Crystal & Symmetry & System & Theory & Remark & Result & expt. \\
\hline
HfTaSnC & P-3m1 & - & DFT (r2SCAN) & - & interband ε2 (3 eV) 15; interband ε2 (5 eV) 12 & - \\
CuF$_8$HgLi$_2$ & No. 12 & - & r2SCAN shifted to the HSE06 gap & - & refractive index at 589 nm (at 34° from a) 1.54; refractive index at 589 nm (at 40° from c) 2.19; refractive index at 589 nm (along b) 4.37 & - \\
As$_2$Co$_2$La & No. 129 & - & DFT (r2SCAN) & - & volume 16.7 Å³ per atom & As2Co2La (I4/mmm): volume = 17.21 Å³/atom (298 K, diffraction) \\
FePd$_2$Zn & - & (110)-oriented film, about 8 Å thick, with In for the outermost Zn & vdW-DF-cx & doubtful & density of states within about 0.2 eV of the Fermi level 0.617 states/eV per atom; spin polarisation near the Fermi level -55.78 % & - \\
BiCa$_2$IrO$_8$ & No. 65 & - & HSE06 + spin-orbit coupling & The electrons are so heavy that they may hop rather than move in bands, which the calculation assumes & undoped carriers of each sign (600 K) 6e+15 per cm³; undoped carriers of each sign (900 K) 5.7e+17 per cm³ & - \\
ordered HfGa$_{0.75}$Al$_{0.25}$ & No. 25 & - & DFT (r2SCAN) & - & states at the Fermi level 0.48 per eV per atom & - \\
a-GeO$_2$/InAlAs$_2$ gate stack & - & - & r2SCAN with hybrid band edges & a learned potential made the glass; this method failed its lab check & electron barrier 0.67 eV; hole barrier 4.614 eV & - \\
Sr4Fe3WO12 & P4/mmm & - & r2SCAN+U & - & electron density of states mass 1.4 m_e; effective density of conduction states at 300 K 4e+19 per cm³; distance to the next conduction band of its spin 1.81 eV; distance to the conduction bottom of the other spin 0.92 eV; hole mass 0.80 m_e; hole density of states mass 2.6 m_e & - \\
lanthanum ditelluride (LaTe$_2$) & No. 28 & electron transport & HSE06 + spin-orbit coupling & - & highest power factor over relaxation time (300 K) 11 ×10¹⁰ W/(m K² s); highest power factor over relaxation time (600 K) 28 ×10¹⁰ W/(m K² s); highest power factor over relaxation time (900 K) 41 ×10¹⁰ W/(m K² s) & - \\
Li$_4$NiO$_6$Ti & No. 5 & - & r2SCAN+U shifted to the HSE06 gap & - & refractive index at long wavelengths 2.30; electronic permittivity 5.31; refractive index at 589 nm 2.47; birefringence at long wavelengths 0.175; birefringence at 589 nm 0.229; Abbe number 9.3 & - \\
YSnOSe2 & P4/nmm & 119Sn Mössbauer spectrum & r2SCAN+rVV10 & - & isomer shift against CaSnO3 or SnO2 (Sn) 2.49 mm/s; quadrupole splitting (Sn) 1.09 mm/s; field gradient Vzz (Sn) -13.2 ×10²¹ V/m²; field gradient's asymmetry (Sn) 0.00 & - \\
NiPt & No. 10 & - & DFT (r2SCAN) & - & log moment slope with log volume 0.74; hydrostatic bulk modulus 219 GPa & - \\